Calculated properties

r2SCAN meta-GGA run on Ca4MgHgAs4 (P2_1) finished: K0 = 47 GPa
r2SCAN meta-GGA run on TiVC2 (R-3m) finished: K0 = 293 GPa
r2SCAN meta-GGA run on BaOs4Sb12 (Im-3) finished: K0 = 107 GPa
DFT (PBEsol) run on Ca2PbHfO6 (P2_1/m) finished: K0 = 146 GPa
r2SCAN meta-GGA run on Bi2CoFeO6 (R3) finished: K0 = 125 GPa
r2SCAN meta-GGA run on FeCo3Ga2 (P-3m1) finished: K0 = 188 GPa
r2SCAN meta-GGA run on ilmenite iron titanium trioxide (R-3) finished: K0 = 200 GPa [observed: bulk modulus 177 GPa (high-pressure X-ray diffraction)]
r2SCAN meta-GGA run on Nb2Rh2GaSb (I-42d) finished: K0 = 175 GPa